Task: estimate the r²SCAN result for NbPd3In2 [P4/mmm].
Answer: E_hull 75 meV atom⁻¹, E_coh per atom 4.35 eV/atom, density of states at the Fermi energy 0.56 per eV per atom, γ_band 7.92 mJ/(mol K²) and density ρ 10.46 g/cm³

Task: estimate the PBEsol+DMFT result for Sr2NbO4 [I4/mmm] (at 20 GPa).
Answer: electronic specific-heat coefficient γ 10.976 mJ/(mol K²)

Task: estimate the PBEsol+DMFT result for Hf2NbN2 [R3m].
Answer: electronic specific-heat coefficient γ 5.065 mJ/(mol K²)

Task: estimate the HSE06, harmonic result for BiMg2O4 [Fd-3m].
Answer: HSE06 vibrational entropy S_vib at 298 K 137.2 J/(mol K), upper-to-lower edge frequency ratio of the lowest phonon band gap (HSE06, 1 if no gap) 1.04, ω_max(Γ) (HSE06, no LO-TO splitting) 636 1/cm, largest imaginary phonon frequency (HSE06, given as negative, 0 if none) 0 1/cm, lowest ω_opt(Γ) from HSE06 (< 0 if imaginary) 96 1/cm and average phonon frequency (HSE06) 330.6 1/cm

Task: estimate the r²SCAN result for Ba2Pd5Ge4 [Fmmm].
Answer: E_hull 54 meV atom⁻¹, E_coh per atom 4.30 eV/atom, density of states at the Fermi energy 0.48 per eV per atom, γ_band 12.5 mJ/(mol K²) and density ρ 7.74 g/cm³

Q: What does r²SCAN give for pyrochlore Nd2Zr2O7?
A: The phonon entropy at 50 K is 21 J/(mol K), the phonon entropy at 100 K is 68 J/(mol K), the phonon entropy at 200 K is 165 J/(mol K), the phonon entropy at 298 K is 245 J/(mol K), the phonon entropy at 600 K is 415 J/(mol K) and the phonon entropy at 1000 K is 549 J/(mol K).

Q: What does r²SCAN give for LaZrGa3 [Cmcm]?
A: The E_hull is 89 meV atom⁻¹, the E_coh per atom is 4.32 eV/atom, the density of states at the Fermi energy is 0.47 per eV per atom, the γ_band is 5.50 mJ/(mol K²) and the density ρ is 6.66 g/cm³.

Task: estimate the r²SCAN result for La4ZnSn8 [Pmm2].
Answer: E_hull 14 meV atom⁻¹, E_coh per atom 4.01 eV/atom, density of states at the Fermi energy 0.32 per eV per atom, γ_band 9.8 mJ/(mol K²), density ρ 6.96 g/cm³ and ΔEf with SOC -0.680 eV/atom

Q: What does r²SCAN give for Ba8InSn2 [Immm]?
A: The E_hull is 97 meV atom⁻¹, the E_coh per atom is 2.74 eV/atom, the density of states at the Fermi energy is 0.44 per eV per atom, the γ_band is 11.3 mJ/(mol K²), the density ρ is 4.94 g/cm³ and the ΔEf with SOC is -0.451 eV/atom.

Q: What does r²SCAN give for Ba3SiO5 [I4/mcm]?
A: The constant-volume heat capacity at 50 K is 57.6 J/(mol K), the constant-volume heat capacity at 100 K is 108.9 J/(mol K), the constant-volume heat capacity at 200 K is 156.6 J/(mol K), the constant-volume heat capacity at 298 K is 180.0 J/(mol K), the constant-volume heat capacity at 600 K is 208.8 J/(mol K) and the constant-volume heat capacity at 1000 K is 218.7 J/(mol K).

Q: What does r²SCAN give for Cr3PdB3 [Cmcm]?
A: The E_hull is 191 meV atom⁻¹, the E_coh per atom is 4.93 eV/atom, the density of states at the Fermi energy is 0.35 per eV per atom, the γ_band is 5.74 mJ/(mol K²) and the density ρ is 6.96 g/cm³.

Task: estimate the r²SCAN result for Mg2Cu2Au3 [Cmmm].
Answer: E_hull 89 meV atom⁻¹, E_coh per atom 3.36 eV/atom, density of states at the Fermi energy 0.29 per eV per atom, γ_band 4.76 mJ/(mol K²), density ρ 11.41 g/cm³ and ΔEf with SOC -0.302 eV/atom

Q: What does r2SCAN+rVV10 give for YSbS3 [P21/m]?
A: The phonon entropy at 50 K is 16.5 J/(mol K), the phonon entropy at 100 K is 52.0 J/(mol K), the phonon entropy at 200 K is 115.0 J/(mol K), the phonon entropy at 298 K is 159.5 J/(mol K), the phonon entropy at 600 K is 243.0 J/(mol K) and the phonon entropy at 1000 K is 306.0 J/(mol K).

Q: What does r²SCAN give for SrCa2Te3 [P-3m1]?
A: The entropy at 298.15 K is 253.32 J/(mol K).

Q: What does PBEsol+DMFT give for RuIrNi4Al2C [P4/mmm] (+3.6% uniaxial strain along [110])?
A: The electronic specific-heat coefficient γ is 12.555 mJ/(mol K²).

Task: estimate the r2SCAN+rVV10 result for amorphous HfTeOx (Hf:Te = 88:12) (remark: a learned potential made the glass).
Answer: vibrational entropy at 300 K 2.51 k_B per atom and ZPVE 66.6 meV atom⁻¹

Task: estimate the r²SCAN result for Nb8V2Mo [C2/m].
Answer: E_hull 45 meV atom⁻¹, E_coh per atom 6.04 eV/atom, density of states at the Fermi energy 1.06 per eV per atom, γ_band 27.4 mJ/(mol K²) and density ρ 8.31 g/cm³

Q: What does r2SCAN+rVV10 give for Er(OH)2Cl [P21/m]?
A: The phonon entropy at 50 K is 9.0 J/(mol K), the phonon entropy at 100 K is 29.4 J/(mol K), the phonon entropy at 200 K is 71.4 J/(mol K), the phonon entropy at 298 K is 106.8 J/(mol K), the phonon entropy at 600 K is 185.4 J/(mol K) and the phonon entropy at 1000 K is 249.6 J/(mol K).

Task: estimate the r²SCAN result for AgAu8Ga2 [C2/m].
Answer: E_hull 32 meV atom⁻¹, E_coh per atom 3.34 eV/atom, density of states at the Fermi energy 0.23 per eV per atom, γ_band 5.8 mJ/(mol K²), density ρ 15.85 g/cm³ and ΔEf with SOC -0.077 eV/atom

Q: What does r²SCAN give for VCr2Ni9 [P4/mmm]?
A: The E_hull is 17 meV atom⁻¹, the E_coh per atom is 4.52 eV/atom, the density of states at the Fermi energy is 0.62 per eV per atom, the γ_band is 17.6 mJ/(mol K²) and the density ρ is 8.61 g/cm³.

Q: What does r²SCAN give for ZrNbPd [P4/nmm]?
A: The E_hull is 36 meV atom⁻¹, the E_coh per atom is 5.82 eV/atom, the density of states at the Fermi energy is 0.65 per eV per atom, the γ_band is 4.59 mJ/(mol K²) and the density ρ is 8.72 g/cm³.

Task: estimate the r2SCAN+DMFT at 600 K with a fixed double counting, paramagnetic result for beta-Mn-type Mo3Al2C.
Answer: paramagnetic DMFT band gap 0.0 eV, DFT+DMFT mass enhancement factor 1.10, Sommerfeld coefficient γ per formula unit from DMFT 7.4 mJ/(mol K²), largest instantaneous local magnetic moment along one axis from DMFT 1.74 μ_B and maximum persistent local magnetic moment along one axis in the paramagnetic state (DMFT) 0.10 μ_B
In the lab, it shows a band gap of 0 eV (β-Mn type, a metal, no gap) and a Sommerfeld coefficient of 18.66 mJ/(mol K²) (above 5.5 K, by relaxation calorimetry, on a polycrystal).

Task: estimate the r2SCAN+rVV10 result for amorphous silicon calcium aluminum oxynitride (Si0.7Ca0.24Al0.06O0.413N0.878) (remark: a learned potential made the glass).
Answer: vibrational entropy at 300 K 1.59 k_B per atom and ZPVE 98.9 meV atom⁻¹

Task: estimate the r²SCAN result for Fe3Ni2Rh3 [Immm].
Answer: E_hull 38 meV atom⁻¹, E_coh per atom 5.10 eV/atom, density of states at the Fermi energy 0.40 per eV per atom, γ_band 7.52 mJ/(mol K²) and density ρ 9.69 g/cm³

Task: estimate the a learned potential, quasi-harmonic to first order, at constant pressure, without any electrons' part, on a structure that the potential relaxed and DFT didn't result for YS [Fm-3m].
Answer: MLIP-predicted specific heat at constant pressure at room temperature 46.2 J/(mol K)

Task: estimate the r²SCAN result for Au8SnSb6 [P-1].
Answer: E_hull 78 meV atom⁻¹, E_coh per atom 3.04 eV/atom, density of states at the Fermi energy 0.31 per eV per atom, γ_band 10.9 mJ/(mol K²), density ρ 11.03 g/cm³ and ΔEf with SOC 0.028 eV/atom

Task: estimate the r²SCAN result for VAs [Cmcm].
Answer: phonon entropy at 50 K 2.8 J/(mol K), phonon entropy at 100 K 14.2 J/(mol K), phonon entropy at 200 K 38.0 J/(mol K), phonon entropy at 298 K 55.4 J/(mol K), phonon entropy at 600 K 88.8 J/(mol K) and phonon entropy at 1000 K 113.8 J/(mol K)

Task: estimate the r²SCAN result for YAuGa6 [P4/mmm].
Answer: E_hull 48 meV atom⁻¹, E_coh per atom 3.41 eV/atom, density of states at the Fermi energy 0.19 per eV per atom, γ_band 3.52 mJ/(mol K²), density ρ 7.65 g/cm³ and ΔEf with SOC -0.347 eV/atom

Q: What does PBEsol+DMFT give for W3MoSi2C6 [P3m1]?
A: The electronic specific-heat coefficient γ is 13.49 mJ/(mol K²).

Task: estimate the r2SCAN+rVV10 result for 1T-ZrTe2 [P-3m1].
Answer: E_hull 0.0 meV atom⁻¹, E_coh per atom 4.72 eV/atom, density of states at the Fermi energy 0.20 per eV per atom, γ_band 1.41 mJ/(mol K²), density ρ 6.20 g/cm³ and ΔEf with SOC -1.053 eV/atom
Experimentally, it has a cohesive energy of 4.58 eV per atom (heats of formation), a density of 6.38 g/cm³ and a formation enthalpy of -294.1 kJ/mol, or -1.016 eV/atom (powder, 298.15 K, fluorine combustion calorimetry).

Q: What does r²SCAN give for Y5Pd2Sn [I4/mcm]?
A: The E_hull is 17 meV atom⁻¹, the E_coh per atom is 4.75 eV/atom, the density of states at the Fermi energy is 0.90 per eV per atom, the γ_band is 16.96 mJ/(mol K²), the density ρ is 6.22 g/cm³ and the ΔEf with SOC is -0.739 eV/atom.

Task: estimate the PBEsol+DMFT result for the Co4Ni (100) surface [C2/m] (7.1 Å film).
Answer: electronic specific-heat coefficient γ 100.40 mJ/(mol K²)